TaRu5Si4 (P4/mmm, #123); PET-MAD-S 1.6 (machine-learned potential); mean atomic volume: 13.0 Å³ per atom
Pt5Cd (C2/m), on the lattice of Pt5Zn; DFT (PBEsol); lowest ω_opt(Γ) (< 0 if imaginary): 93.67 cm-1
TaMo (P4/nmm, #129); DFT (r2SCAN); average atomic basin volume of tantalum from Bader analysis: 16.0 Å3; average atomic basin volume of molybdenum from Bader analysis: 17.3 Å3
La2AgSi2 (P4/mbm, #127); DFT (r2SCAN); average atomic basin volume of lanthanum from Bader analysis: 23.5 Å3; average atomic basin volume of silver from Bader analysis: 26.7 Å3; average atomic basin volume of silicon from Bader analysis: 24.6 Å3
SrZnOTe (P6_3mc, #186); AM05 (remark: without LO-TO splitting); maximum zone-center phonon frequency (no LO-TO splitting): 564 cm-1
Sr2GaGeP (P21/m); r²SCAN+rVV10; bulk modulus B0: 40 GPa
Au3TaSe2Te2 (Cmm2, #35), same cell size and shape as Ag3TaSe2Te2; WC; calculated bandgap energy: 0.43 eV
BaSn4Bi2 (C2/m, #12); r²SCAN+rVV10; CIE 1976 lightness: 87; colour parameter a*: 2; color parameter b*: 0.00; CIELAB chroma C*: 2
In2O3 (Pbca); DFT (PBEsol) (remark: without LO-TO splitting); maximum zone-center phonon frequency (no LO-TO splitting): 595 cm-1; vs experiment: In2O3 (cubic bixbyite, Ia-3): highest zone-centre phonon = 628 cm⁻¹ (powder, 300 K, Raman scattering)
Ba2GeP2 (P2_1/c, #14); HSEsol; calculated minimum direct band gap: 1.14 eV; density: 4.73 g/cm3; decomposition energy (negative if stable): -19 meV atom⁻¹
CrWN2 (Cm, #8); hybrid DFT (HSE06); largest atomic spin magnetic moment: 3.185 μB
Gd6IrO12 (R-3, #148), for T = 300 K; DFT (r2SCAN); frequency below which phonons contribute 50% of κL: 52 cm-1; frequency below which phonons contribute 90% of κL: 125 cm-1